Simulation summary

Q: What does r2SCAN give for Ba2ZnSi2O7 (C2/c) (remark: of the electrons alone, at long wavelengths)?
A: The refr. index is 1.73 and the double refraction is 0.0231.

In experiments on Sc2O3 (Ia-3), the refractive index is 1.9943 (single crystal, at 589.3 nm, small-prism refractometry).
Q: What does revPBE give for C-type Sc2O3 (remark: of the electrons alone, at long wavelengths)?
A: The refr. index is 2.14 and the double refraction is 0.000.

Experiment gives NaBr (Fm-3m) a refractive index of 1.6412 (at 589.3 nm).
Q: What does PBEsol give for rock-salt NaBr (Fm-3m) (on the r2SCAN+rVV10 structure) (remark: on the structure from r²SCAN+rVV10, of the electrons alone, at long wavelengths)?
A: The refr. index is 1.72 and the double refraction is 0.000.

In the lab, RbF (Fm-3m) shows a refractive index of 1.388 (at 2000 nm).
Q: What does PBEsol give for rock-salt RbF (Fm-3m) (on the r2SCAN structure) (remark: on the structure from r²SCAN, of the electrons alone, at long wavelengths)?
A: The refr. index is 1.46 and the double refraction is 0.000.

Q: What does HSE06, on the structure from r2SCAN+U, of the electrons alone, at long wavelengths give for the lithium vanadium oxide Li4V7O12 (C2/m)?
A: The refr. index is 2.198 and the double refraction is 0.370.

Q: What does HSE06, on the structure from r2SCAN+U, of the electrons alone, at long wavelengths give for the titanium vanadium oxide TiV2O4 (Fd-3m)?
A: The refr. index is 2.441 and the double refraction is 0.000.

Task: estimate the HSE06, on the structure from r2SCAN+U, of the electrons alone, at long wavelengths result for the potassium gadolinium copper oxide KGdCuO3 (C2/m).
Answer: refr. index 1.989 and double refraction 0.365

Q: What does r2SCAN, of the electrons alone, at long wavelengths give for NbO(AsO4) (P4/n)?
A: The refr. index is 2.017 and the double refraction is 0.055.

In experiments on KClO4 (Pnma), the refractive index is 1.4737 (orthorhombic).
Task: estimate the LDA result for barite-type KClO4 (remark: of the electrons alone, at long wavelengths).
Answer: refr. index 1.56 and double refraction 0.00370